Compound  Symmetry  Functional  Result  measured
WIr31  Pm-3m  r²SCAN  shear modulus 236 GPa; Young's modulus (Y) 585 GPa  -
C14H11ErN2O11  P-1  r2SCAN+rVV10  shear modulus 14.8 GPa; Young's modulus (Y) 38.0 GPa; Poisson's ratio 0.29; mass density 2.45 g/cm³; K 23.7 GPa; elastic anisotropy index Aᵁ 3.0  -
BaBiAs  P21/m  r2SCAN+rVV10  shear modulus 18.1 GPa; Young's modulus (Y) 46.2 GPa; Poisson's ratio 0.28; mass density 6.92 g/cm³; K 33.7 GPa; elastic anisotropy index Aᵁ 0.85  -
VNi9Si2  P4/mmm  r²SCAN  shear modulus 115 GPa; Young's modulus (Y) 297 GPa; Poisson's ratio 0.29; mass density 8.33 g/cm³; K 239 GPa; elastic anisotropy index Aᵁ 0.46  -
Ta4MoC4  I4/m  r²SCAN  shear modulus 196 GPa; Young's modulus (Y) 480 GPa  -
Nb2Ru3Pt3  Pmmm  r²SCAN  shear modulus 171 GPa; Young's modulus (Y) 430 GPa; Poisson's ratio 0.25; mass density 14.9 g/cm³; K 290 GPa; elastic anisotropy index Aᵁ 0.33  -
thortveitite (Sc2Si2O7)  C2/m  r²SCAN  shear modulus 78 GPa; Young's modulus (Y) 204 GPa  Young's modulus = 229 GPa (beta (type C), ceramic, 300 K, nanoindentation)
RbK5As2  P3m1  r2SCAN+rVV10  shear modulus 7.6 GPa; Young's modulus (Y) 19.6 GPa; Poisson's ratio 0.28; mass density 2.40 g/cm³; K 15.2 GPa; elastic anisotropy index Aᵁ 0.70  -
chromium diboride  P63/mmc  r²SCAN  shear modulus 251 GPa; Young's modulus (Y) 583 GPa  CrB2 (P6/mmm): shear modulus = 175 GPa (single crystal, 300 K, rectangular parallelepiped resonance), Young's modulus = 422.5 GPa (single crystal, 300 K, rectangular parallelepiped resonance)
magnesium aluminium oxide  R3m  r²SCAN  shear modulus 109 GPa; Young's modulus (Y) 276 GPa; Poisson's ratio 0.27; mass density 3.58 g/cm³; K 200 GPa; elastic anisotropy index Aᵁ 0.98  MgAl2O4 (Fd-3m): bulk modulus = 194 GPa (300 K); MgAl2O4 (spinel, Fd-3m): shear modulus = 107.2 GPa (single crystal, 298 K, Hill average from single-crystal elastic constants, ultrasonic pulse), Young's modulus = 271 GPa (ceramic), Poisson's ratio = 0.26 (ceramic, Raytran spinel), density = 3.55 g/cm³ (given as specific gravity)
C5H16NO5P  P-1  r2SCAN+rVV10  shear modulus 6.3 GPa; Young's modulus (Y) 16.9 GPa; Poisson's ratio 0.33; mass density 1.51 g/cm³; K 13.2 GPa; elastic anisotropy index Aᵁ 4.2  -
AcAgO2  P63/mmc  r²SCAN  shear modulus 20.4 GPa; Young's modulus (Y) 57.0 GPa; Poisson's ratio 0.39; mass density 7.18 g/cm³; K 90.0 GPa; elastic anisotropy index Aᵁ 5.3  -
Mn2CuSnGe  Pmma  r²SCAN  shear modulus 51.8 GPa; Young's modulus (Y) 129 GPa; Poisson's ratio 0.25; mass density 7.54 g/cm³; K 84.5 GPa; elastic anisotropy index Aᵁ 0.47  -
BaSr2Ti2O7  I4/mmm  r²SCAN  shear modulus 90 GPa; Young's modulus (Y) 225 GPa  -
BeB2S4  I-42m  r²SCAN  shear modulus 78.4 GPa; Young's modulus (Y) 187 GPa  -
Cd2Sn2AsP3  C2  r2SCAN+rVV10  shear modulus 29.6 GPa; Young's modulus (Y) 77.1 GPa; Poisson's ratio 0.30; mass density 5.06 g/cm³; K 64.9 GPa; elastic anisotropy index Aᵁ 0.76  -
TlGaAl2As4  I-42m  r2SCAN+rVV10  shear modulus 38 GPa; Young's modulus (Y) 97 GPa  -
ScTe4  P4/mcc  r2SCAN+rVV10  shear modulus 20.9 GPa; Young's modulus (Y) 50.8 GPa; Poisson's ratio 0.22; mass density 5.91 g/cm³; K 29.0 GPa; elastic anisotropy index Aᵁ 1.2  -
SrSn3Se4  Cmmm  r2SCAN+rVV10  shear modulus 28.4 GPa; Young's modulus (Y) 72.3 GPa; Poisson's ratio 0.27; mass density 5.63 g/cm³; K 53.1 GPa; elastic anisotropy index Aᵁ 2.4  -
Pb2B2O5  P1  r²SCAN  shear modulus 28.2 GPa; Young's modulus (Y) 71.3 GPa; Poisson's ratio 0.26; mass density 7.04 g/cm³; K 47.8 GPa; elastic anisotropy index Aᵁ 2.0  -
CeCuSi  P63/mmc  r²SCAN  shear modulus 52.4 GPa; Young's modulus (Y) 129 GPa; Poisson's ratio 0.23; mass density 6.26 g/cm³; K 79.1 GPa; elastic anisotropy index Aᵁ 0.23  -
Y4NiMn3O12  P-1  r²SCAN  shear modulus 80 GPa; Young's modulus (Y) 211 GPa  -
Ca3MgO4  Cmmm  r²SCAN  shear modulus 83.7 GPa; Young's modulus (Y) 205 GPa; Poisson's ratio 0.23; mass density 3.41 g/cm³; K 125 GPa; elastic anisotropy index Aᵁ 0.02  -
Ti3N2Cl2  R-3m  r²SCAN  shear modulus 32 GPa; Young's modulus (Y) 80 GPa  -